## BeAlGaTe4 [I-4], 1 + 1 superlattice
HSE06 hybrid DFT results
calculated E_gap: 1.6 eV

## NaNbO2 [P63/mmc]
HSE06 hybrid DFT results
calculated E_gap: 2.3 eV

## (101) Ta₅RhPt₄ surface [P4/mmm], slab thickness = 5.5 Å
r2SCAN meta-GGA results
calculated E_gap: 0.0 eV

## ZrPdCuSi₂ [I4̄m2]
r2SCAN meta-GGA results
calculated E_gap: 0.0 eV

## C6H7NO3 [P21/m], at 6 GPa
HSE03 results
calculated E_gap: 3.4 eV

## NbAu4, (0001) film, about 12 Å thick ({111} on the underlying cubic axes)
HSE06 hybrid DFT results
calculated E_gap: 0.0 eV

## Cd2Hg2Zn4SeS7 [Pm], +1.5% shear strain between [010] and [001]
M06-SX results
calculated E_gap: 1.8 eV

## Ag2FeSbO6 [P21/c]
HSE06 hybrid DFT results
calculated E_gap: 1.6 eV

## La2MgS4 [I-42d]
r2SCAN meta-GGA results
calculated E_gap: 2.5 eV

## baddeleyite titanium dioxide
GW (G₀W₀@PBE) results
calculated E_gap: 3.6 eV
observed: TiO2 (phase not stated): band gap = 3.05 eV (above 800 K)

## Cd₂SnSiP₄ [I4̄2m], lattice parameters set to Cd₂SnSiAs₄ values
HSE06 hybrid DFT results
calculated E_gap: 0.4 eV

## NH₄Y(SO₄)₂·H₂O [P2₁/c]
HSE06 hybrid DFT results
calculated E_gap: 7.6 eV

## AgYS₂ [Amm2]
HSE06 hybrid DFT results
calculated E_gap: 2.6 eV

## BeMg2Zn2SeTe4 [Cm]
DFT (PBEsol) results
calculated E_gap: 1.3 eV

## gypsum (CaSO₄·2H₂O)
HSE06 hybrid DFT results
calculated E_gap: 7.9 eV

## Sb₁.₂₅Bi₀.₇₅S₃ [Pnma], random-alloy phase
HSE06 hybrid DFT results
calculated E_gap: 2.0 eV

## TlOs(PO₄)₂ [P3̄]
HSE06 hybrid DFT results
calculated E_gap: 2.2 eV

## KAl₅Sb₄Te₂ [I4̄m2]
HSE06 hybrid DFT results
calculated E_gap: 1.7 eV

## Nb₃Mn₃C [Fd3̄m], spin-paired calculation
r2SCAN meta-GGA results
calculated E_gap: 0.0 eV

## BaSrAl₄S₈ [C222], +2% biaxial strain in (100), no Poisson relaxation
HSE06 hybrid DFT results
calculated E_gap: 4.9 eV

## Li₃ClF₂ [Immm]
HSE06 hybrid DFT results
calculated E_gap: 8.2 eV

## Nb₃MoC₄ [I4/mmm], lattice parameters set to Zr₃MoC₄ values
r²SCAN+SOC results
calculated E_gap: 0.0 eV

## (112̄0) Ru₂Co surface [P6̄m2], slab thickness = 7.9 Å
r²SCAN+rVV10 results
calculated E_gap: 0.0 eV

## WMoS₂Se₂ [Pmc2₁]
HSE12 results
calculated E_gap: 1.6 eV
observed: WMoS2Se2 (alloy, P63/mmc): optical gap = 1.74 eV (nanostructure, UV-Vis absorbance)

## MoTe₂ (molybdenum ditelluride) [P6₃mc]
DFT-LDA results
calculated E_gap: 0.0 eV
observed: MoTe2 (phase not stated): band gap = 1.0 eV (bulk)

## SrCu2F6 [C2/m]
HSE06 hybrid DFT results
calculated E_gap: 4.9 eV

## K₂CdBiH [P2₁/m]
HSE06 hybrid DFT results
calculated E_gap: 1.1 eV

## Sr₂Ni₂Sn₂N [C2/m]
vdW-DF3-opt1 results
calculated E_gap: 0.0 eV

## In₂Ti₆Si₂O(PO₄)₁₂ [R3̄]
r2SCAN meta-GGA results
calculated E_gap: 3.2 eV

## Ba₃Sc₂ZrS₇O₂ [C2/m]
DFT (PBEsol) results
calculated E_gap: 0.0 eV

## ZnSeF [C2], (100) surface, 6.8 Å film
HSEsol results
calculated E_gap: 2.2 eV

## Cs₁₆Ag₇Bi₈RhBr₄₈ [I4/m]
HSEsol results
calculated E_gap: 1.8 eV